Simulation summary

CoAlGe (P4/nmm), +2% biaxial strain in the (110) plane / DFT-r2SCAN / lattice parameter a: 3.939 Å / lattice constant c: 5.590 Å / mass density: 6.075 g/cc / mean nearest-neighbour distance: 2.470 Å / shortest Al–neighbor distance in the first coordination shell: 2.491 Å / longest Al bond length in the first coordination shell: 2.999 Å
PbMg2ZrO6 (R3) / DFT-r2SCAN / enthalpy of formation: -2.55 eV per atom
triclinic C₁₂H₁₄Cl₂N₂O₈ (P-1, no. 2) / r²SCAN+rVV10 / second-order elastic constant C44: 4.3 GPa / second-order elastic constant C55: 11.0 GPa / second-order elastic constant C66: 7.3 GPa / second-order elastic constant C14: -1.1 GPa / second-order elastic constant C15: -0.6 GPa / second-order elastic constant C16: -2.7 GPa
HfGe₂/ZnTe (001) contact / DFT-r2SCAN / interfacial energy: 0.41 J m⁻²
monoclinic CCrV (P2₁/c, no. 14) / DFT-r2SCAN / nearest-neighbour bond length d(Cr–C): 1.97 Å / nearest-neighbour bond length d(V–C): 2.00 Å
Rb2K2OBr2 (I4/mmm) / DFT-PBEsol / conduction-band effective mass: 0.36 m_0
orthorhombic La₄Ni₃Rh (Pmm2, no. 25) / DFT-r2SCAN / bare intraband plasma frequency ħω_p: 4.01 eV / minimum principal-axis bare plasma energy ħω_p,min: 2.88 eV / energy of the lowest-lying plasmon: 10.44 eV / plasmonic quality factor −ε_1/ε_2 at 633 nm: 0.02 / solar absorptance α_s (opaque): 41 % / visible light transmittance of a 10 nm film: 20 %
zinc-blende MgSe (F-43m) / GW (G₀W₀@HSE06) / calculated smallest direct gap: 4.640 eV [experiment: band gap 4.0 eV (zincblende)]
MgZnS2 (Pmn21), holes / r²SCAN + spin-orbit coupling / maximum power factor divided by relaxation time at 300 K: 12 ×10¹⁰ W/(m K² s) / maximum power factor divided by relaxation time at 600 K: 35 ×10¹⁰ W/(m K² s) / maximum power factor divided by relaxation time at 900 K: 55 ×10¹⁰ W/(m K² s)
Sr3Al2TiO9 (P-3m1) / DFT-r2SCAN / relative change in magnetic moment per unit volumetric strain, (dM/M)/(dV/V): 0.39 / inverse volume compressibility: 173 GPa
FeOSe (P21/c) / r²SCAN shifted to the HSE06 gap / calculated absorption onset relative to the band gap: 0.06 eV / absorption threshold for vertical transitions at α = 10 μm⁻¹: 1.42 eV / direct absorption coefficient at 589 nm: 39 per μm / photovoltaic efficiency limit of a 0.5 μm film from direct optical transitions: 31.1 %
1T-titanium ditelluride / vdW-DF-cx / magnetic moment per atom: 0.00 μB/atom
tetragonal BiPd₅Si (P4/mmm, no. 123) / DFT-r2SCAN / bulk modulus B_0: 152 GPa
cubic OS₃Zn₄ (P-43m, no. 215) / DFT-r2SCAN / highest infrared-active longitudinal optical mode frequency: 437 1/cm
CrB-type scandium monosilicide, Bi at the Sc position (Bi(Sc)), 7.14% Bi doping / r²SCAN+SOC / electronic density of states near the Fermi level (within about 0.4 eV): 0.485 states/eV per atom
tetragonal Hf₄RhRu (P4/mmm, no. 123) / PET-OMat-S (machine-learned potential) / enthalpy of formation: -0.55 eV per atom
tetragonal HfNTi (P4/nmm, no. 129) / PBEsol+DMFT / largest local d moment surviving at long times in the paramagnet: 0.158 μ_B / maximum instantaneous local moment of a d shell: 1.613 μ_B / ratio of the quasiparticle effective mass to the band mass: 1.182
Mg3CdS4 (P-43m) / a hybrid's calculation of manganese's light (HSE06 ΔSCF on r²SCAN+U's structure, scaled to measurement) / luminescence energy of divalent manganese: 2.187 eV
orthorhombic Ir₅La₂P₃ (Ibam, no. 72) / DFT-r2SCAN / average Bader volume of La: 18.9 Å^3 / average Bader volume of Ir: 18.9 Å^3 / average Bader volume of P: 14.0 Å^3
rhombohedral Bi₂Cu₃KRb₂ (R-3m, no. 166), fixed Rb₂KCu₃Sb₂ cell / DFT-HSE06 / absorption edge at α = 10 μm⁻¹: 2.379 eV / reflectivity at 589 nm: 30.47 % / real refractive index (589 nm): 3.462 / imaginary part of the refractive index at 589 nm: 0.068 / real refractive index (193 nm): 1.090 / imaginary part of the refractive index at 193 nm: 1.410
CoAsS (Pmn21), holes / HSE06 + spin-orbit coupling / Seebeck coefficient S at T = 300 K and doping concentration 1e+18 cm⁻³: 429 uV/K / Seebeck coefficient S at T = 300 K and doping concentration 1e+19 cm⁻³: 239 uV/K / Seebeck coefficient S at T = 300 K and doping concentration 1e+20 cm⁻³: 90 uV/K / Seebeck coefficient S at T = 300 K and doping concentration 1e+21 cm⁻³: 18 uV/K
tetragonal AgCuGe₂Sr (I-4m2, no. 119) / DFT-r2SCAN / interband ε_2 at 0.5 eV: 22 / interband ε_2 at 0.75 eV: 18 / interband ε_2 at 1 eV: 11 / interband ε_2 at 1.25 eV: 9.0 / interband ε_2 at 1.5 eV: 7.7 / interband ε_2 at 2 eV: 7.6
α-Bi₂O₅Se, +1.6% axial strain along [001] at fixed cross-section / rVV10 (remark: without LO-TO splitting) / ω_max(Γ): 740 1/cm
tetragonal AlAuZr₂ (I4/mmm, no. 139) / DFT-r2SCAN / D(E_F) with spin-orbit interaction: 0.87 per eV per atom